DFT results

orthorhombic Rb₂Hg₃Se₄ (Ibam) was studied in r²SCAN+rVV10 and r²SCAN, where its frequency of the strongest IR mode equals 235 cm⁻¹, its IIR of the strongest band equals 150 km/mol, its summed IR intensity ΣI_IR equals 959 km/mol and its highest longitudinal-optic (LO) polar mode frequency equals 246 cm⁻¹.
Within r²SCAN+rVV10, monoclinic Rb₂AuCdO (P2₁/m) is found to have a density of states at the Fermi energy including spin-orbit interaction of 0.21 per eV per atom.
Within r²SCAN+rVV10, monoclinic Rb₂InAcCl₆ (P2₁/c) is found to have an absolute value of eQV_zz/h at the indium nucleus of 30.4 MHz, an In NQR frequency ν_NQR (highest line) of 4.65 MHz, a principal component of the electric field gradient at the actinium site of 5.37 ×10²¹ V/m² and an EFG asymmetry parameter η at the Ac site of 0.47.
Within r²SCAN shifted to the HSE06 gap, orthorhombic PaTeClO₆ (Imma) is found to have a refractive index in the long-wavelength limit of 1.82, a high-frequency dielectric constant of 3.30, a refractive index at 589 nm of 1.86, a long-wavelength birefringence of 0.116, a birefringence (λ = 589 nm) of 0.119 and an Abbe number of 29.
Within r2SCAN, LiCaMgPTe (P3m1) is found to have a mass per unit volume of 3.23 g/cm³, a decomposition energy ΔEd (compound minus competing phases) of 46 meV/atom and an E_coh of 3.48 eV per atom.
Ruddlesden–Popper Sr₃Ti₂O₇ (I4/mmm) was studied in r2SCAN, where its volume per atom equals 13 Å^3/atom. Measurements on it find a volume of 12.92 Å³/atom (diffraction).
monoclinic Rb₂NpBr₄Cl₂ (C2/m) was studied in r²SCAN+rVV10, where its calculated minimum direct band gap equals 1.57 eV and its calculated band gap including spin-orbit coupling equals 1.47 eV.
Within N12, InGa3As2P2 (Pmm2) is found to have a formation energy of -0.3 eV per atom.
Within BLYP, the (001) surface of CaCu4P2 (P42/mnm) (7.5 Å film) is found to have a DOS within ~0.2 eV of EF of 0.410 states/eV per atom.
Within r2SCAN, tetragonal BaLa₂ZnS₅ (I4/mcm) is found to have a bulk modulus K of 63 GPa.
Within r2SCAN, monoclinic Sn₂OF₅ (C2/m) is found to have an average electron effective mass of 0.51 m₀.
tetragonal YTi₂Ru₃ (P4/mmm) was studied in PBEsol+SOC, where its DOS within ~0.2 eV of EF equals 0.369 states/eV per atom.
orthorhombic Hf₂ZrFe (Cmcm) was studied in r²SCAN + SOC, where its magnetic anisotropy ΔE equals 0.21 meV per magnetic atom.
Within r2SCAN, orthorhombic CsMgAlF₆ (Imma) is found to have an avg. Bader charge (Cs) of 0.94 e, an avg. Bader charge (Mg) of 1.80 e, an avg. Bader charge (Al) of 2.64 e and an avg. Bader charge (F) of -0.90 e.
trigonal CsK₂Ho(PO₄)₂ (P3̄m1) was studied in r2SCAN, where its minimum P–O interatomic distance equals 1.51 angstrom, its minimum Ho–O interatomic distance equals 2.22 angstrom, its minimum K–O interatomic distance equals 2.65 angstrom and its minimum Cs–O interatomic distance equals 3.24 angstrom.
orthorhombic Er₃AlC₃ (Pmma) was studied in r²SCAN+rVV10, where its formation energy equals -0.6 eV per atom.
Within PET-OMat-S (machine-learned potential), Heusler FeCo₂Ga is found to have a volume per atom of 12 Å^3/atom. Measurements on it find a volume of 11.80 Å³/atom (diffraction).
Within HSE06, a random mixed crystal of AgGa₀.₅In₀.₅Te₂ (I4̄2d) is found to have a calculated band gap including spin-orbit coupling of 0.91 eV and a calculated band-gap bowing of 0.11 eV. Experiment gives AgIn0.5Ga0.5Te2 (alloy, I-42d) a band gap of 1.12 eV (film, 295 K, optical absorption edge).
Within HSE06 + SOC, GaAs0.125P0.875/In0.0625Al0.875Ga0.0625P on GaAs0.125P0.875(001) is found to have a band offset CBM(In₀.₀₆₂₅Al₀.₈₇₅Ga₀.₀₆₂₅P) − CBM(GaAs₀.₁₂₅P₀.₈₇₅) of -0.540 eV, a band offset VBM(GaAs₀.₁₂₅P₀.₈₇₅) − VBM(In₀.₀₆₂₅Al₀.₈₇₅Ga₀.₀₆₂₅P) of 0.583 eV, a calculated band gap Eg of GaAs₀.₁₂₅P₀.₈₇₅ of 2.149 eV and a calculated band gap Eg of In₀.₀₆₂₅Al₀.₈₇₅Ga₀.₀₆₂₅P of 2.192 eV.
monoclinic In₃AsSe₃ (Cm) was studied in r²SCAN + SOC (remark: The undoped crystal's own electrons and holes change the coefficient by 10 μV/K or more up to 10¹⁸ per cm³ at 600 K and up to 10¹⁹ at 900 K, and the second set's often at heavier doping and lower temperature too. Those values, of which some even have their sign reversed, hang on the gap, and on giving electrons and holes the same relaxation time. r2SCAN usually makes a gap too narrow. HSE06 gives these bands a gap of 0.91 eV), where its undoped electrical conductivity over relaxation time at 300 K equals 0.00030 ×10¹⁸ per Ω m s, its undoped electrical conductivity over relaxation time at 600 K equals 0.070 ×10¹⁸ per Ω m s and its undoped electrical conductivity over relaxation time at 900 K equals 0.49 ×10¹⁸ per Ω m s.
orthorhombic MnCd₃O₄ (Pmmm) (constrained to the MgCd₃O₄ lattice) was studied in MACE-MPA-0 (machine-learned potential), where its softest optical mode frequency at q = 0 (negative if unstable) equals 87.33 cm⁻¹.
Within r2SCAN, tetragonal TaIr₄Al₅ (P4/mmm) is found to have a volume per atom of 14 Å^3/atom.
NiMoF6 (R-3) (+2.4% uniaxial strain along [0001], other dimensions held) was studied in r2SCAN, where its net spin moment equals 0.0 μB per atom.
orthorhombic IrSe₂ (Pnma) was studied in r2SCAN, where its imaginary dielectric function ε2 (interband only) at 3 eV equals 15 and its imaginary dielectric function ε2 (interband only) at 5 eV equals 8.5.
rhombohedral ordered HfSb₀.₅As₀.₅ (R3m) was studied in r2SCAN, where its 5d-projected local density of states at the Fermi level per eV per hafnium atom equals 0.12, its 5s-projected local density of states at the Fermi level per eV per antimony atom equals 0.001, its 5p-projected local density of states at the Fermi level per eV per antimony atom equals 0.011, its 4s-projected local density of states at the Fermi level per eV per arsenic atom equals 0.00 and its 4p-projected local density of states at the Fermi level per eV per arsenic atom equals 0.006.
monoclinic RbAgTmCl₅ (C2/c) was studied in r²SCAN+rVV10, where its average electron effective mass equals 0.54 m₀.
orthorhombic Sr₃GeCl₂ (Immm) was studied in r²SCAN+rVV10 shifted to the HSE06 gap, where its refractive index in the long-wavelength limit equals 3.09, its high-frequency dielectric constant equals 9.53, its refractive index at 589 nm equals 2.73, its long-wavelength birefringence equals 0.618, its birefringence (λ = 589 nm) equals 1.130 and its absorption threshold for vertical transitions at α = 1 μm⁻¹ equals 0.49 eV.
Within r²SCAN shifted to the HSE06 gap, tetragonal CaSb₂O₄ (P4₂/mbc) is found to have a refractive index in the long-wavelength limit of 1.94, a high-frequency dielectric constant of 3.78, a refractive index at 589 nm of 2.01, a long-wavelength birefringence of 0.079, a birefringence (λ = 589 nm) of 0.090 and an Abbe number of 20.
rhombohedral Ce₃NpO₈ (R3̄m) was studied in r2SCAN, where its formation energy equals -3.7 eV per atom.
monoclinic CsHSO₄ (P2₁/m) was studied in r2SCAN, where its effective electron mass at 12° to the c direction equals 0.48 m₀, its conduction-band effective mass along b equals 0.50 m₀ and its electron effective mass m* along a direction tilted 12° from the reciprocal axis a* equals 0.51 m₀.
Hf3N2O3 (Cmc21) was studied in DD-r²SCANH, where its calculated largest energy gap near the Fermi level equals 5.216 eV and its calculated occupied-unoccupied gap equals 5.216 eV.
Within r²SCAN + SOC, hole transport in orthorhombic MgZn₂O₃ (Immm) is found to have a S at carrier concentration 1e+18 cm⁻³ and T = 300 K of 680 μV/K, a S at carrier concentration 1e+19 cm⁻³ and T = 300 K of 482 μV/K, a S at carrier concentration 1e+20 cm⁻³ and T = 300 K of 291 μV/K and a S at carrier concentration 1e+21 cm⁻³ and T = 300 K of 143 μV/K.